I4/m Ta4N5(100) on Fm-3m Cu(111), fit 3 by r2SCAN+rVV10 → W_sep 2.32 J/m2, minimum atom–atom distance between film and substrate 1.93 Å, Φ(Ta4N5) − Φ(Cu) -1.57 eV
SrCa2Ga3 (Cmmm) by r²SCAN → Sr-site Vzz -1.10 ×10²¹ V/m², Sr quadrupolar asymmetry parameter ηQ 0.27, modulus of the strontium nuclear quadrupole coupling e²Qq/h 8.13 MHz, highest pure quadrupole resonance frequency of strontium 1.35 MHz, Ca-site Vzz 0.33 ×10²¹ V/m², Ca quadrupolar asymmetry parameter ηQ 0.16
film of Ru3Ca on a-Al2O3 by r²SCAN (remark: a learned potential made the glass) → separated-electrode WF 2.608 eV, work of separation W_sep without relaxation 1.895 J/m2
VMn5Ga2 (I4/mmm) by r²SCAN → average net Bader charge per V atom 0.55 e, average net Bader charge per Mn atom 0.10 e, average net Bader charge per Ga atom -0.51 e
alpha-BaCu2Se2 by r2SCAN+rVV10 → phononic thermal conductivity κph parallel to the crystallographic a axis at 300 K from the BTE at the r2SCAN level 0.75 W m-1 K-1, lattice contribution to the thermal conductivity along b at 300 K (Boltzmann transport, r2SCAN meta-GGA) 1.02 W m-1 K-1, κL along c at 300 K (r2SCAN-BTE) 0.83 W m-1 K-1, κ-weighted median phonon MFP (r2SCAN, BTE, 300 K) 14.1 nm, average lattice thermal conductivity κL at 300 K without isotope scattering (Boltzmann transport equation, r2SCAN) 0.87 W m-1 K-1, fractional four-phonon contribution to the inverse lifetime of heat-carrying phonons at 300 K from Boltzmann transport theory at the r2SCAN level 13.0 % [experiment: thermal conductivity = 1.06 W/(m K) (polycrystal, 97% dense, 303 K, laser flash), thermal conductivity = 0.68 W/(m K) (polycrystal, 94% dense, 295 K, laser flash)]
RbCd4As3 (R-3m), hole carriers by r2SCAN+SOC (remark: The undoped crystal's own electrons and holes change the coefficient by 10 μV/K or more up to 10¹⁹ per cm³ at 300 K, up to 10²⁰ at 600 K and up to 10²⁰ at 900 K, and the second set's often at heavier doping and lower temperature too. Those values, of which some even have their sign reversed, hang on the gap, and on giving electrons and holes the same relaxation time. r2SCAN usually makes a gap too narrow) → Seebeck coefficient S at T = 300 K and doping concentration 1e+18 cm⁻³ -85 uV/K, Seebeck coefficient S at T = 300 K and doping concentration 1e+20 cm⁻³ 88 uV/K, Seebeck coefficient S at T = 300 K and doping concentration 1e+21 cm⁻³ 29 uV/K
Cu3HfS4 (Amm2) by r²SCAN → average atomic basin volume of copper from Bader analysis 13.1 Å^3, average atomic basin volume of hafnium from Bader analysis 12.3 Å^3, average atomic basin volume of sulfur from Bader analysis 22.9 Å^3
Sr3MgGeP4 (P212121) by r²SCAN → magnetic moment 0.00 μB/atom